Calculations on tetragonal As4 Ir1 La2 Rh3 [P-4m2] with DFT-r2SCAN yield a states at the Fermi level per eV per atom of its element (La 5d) of 0.53, a states at the Fermi level per eV per atom of its element (La 4f) of 0.11, a states at the Fermi level per eV per atom of its element (Rh 4d) of 0.53, a states at the Fermi level per eV per atom of its element (Ir 5d) of 0.82, a states at the Fermi level per eV per atom of its element (As 4s) of 0.038 and a states at the Fermi level per eV per atom of its element (As 4p) of 0.31. With DFT-r2SCAN, we obtain for the (111) tetragonal O5 Si1 Sr3 surface [I4/mcm] a surface energy of 1.1 J/m². With DFT-r2SCAN, we obtain for rhombohedral Au12 Ca2 Pd5 [R-3m] an energy of formation of -0.3 eV per atom. Calculations on BiInTe [Pnma] with r2SCAN+rVV10 yield a density of 7.23 g/cm³, an energy above competing phases of -13 meV/atom and a cohesive energy of 2.87 eV/atom. Calculations on tetragonal Al2 Se4 Zn1 [P-42m] with SevenNet-l3i5 (machine-learned potential) yield a volume of 25 Å³ per atom. When Al2 Se4 Zn1 (I-4) is measured, the volume is 23.58 Å³/atom (diffraction). With r2SCAN+rVV10 shifted to the HSE06 gap, we obtain for orthorhombic As1 H1 K2 [Cmcm] a refractive index at long wavelengths of 1.97, an electronic permittivity of 3.88, a refractive index at 589 nm of 2.33, a birefringence at long wavelengths of 0.188, a birefringence at 589 nm of 0.577 and an onset of direct absorption at 1 per μm of 2.04 eV. Calculations on hexagonal Fe1 Pt1 Rh6 [P-6m2] with DFT-r2SCAN yield a states at the Fermi level per eV per atom of its element (Fe 3d) of 0.38, a states at the Fermi level per eV per atom of its element (Rh 4d) of 1.13 and a states at the Fermi level per eV per atom of its element (Pt 5d) of 1.04. With r2SCAN + spin-orbit coupling, we obtain for chalcopyrite ZnGeP2 [I-42d] a undoped Seebeck coefficient (900 K) of 17 μV/K. Calculations on tetragonal Au1 Pt1 Ti2 [P4/mmm] with DFT-PBEsol yield a volume of 15 Å³ per atom. Calculations on monoclinic As1 Hg1 P1 [Cm] with r2SCAN+rVV10 yield a resistivity times mean free path along worst axis of 75.7 ×10⁻¹⁶ Ω m². With DFT-r2SCAN, we obtain for monoclinic Au6 In1 [C2/m] a mean distance from Au to its 12 nearest neighbours of 2.943 Å. With DFT-PBEsol, we obtain for substitutional vanadium on the Hg site (site 4 of 4) in tetragonal Hg7 S1 Te6 [I-4m2] (1 out of 14) (remark: doubtful: the moment doesn't fit the electron count, so bands are partly filled on this k-mesh) a calculated gap between filled and empty levels of 0.000 eV.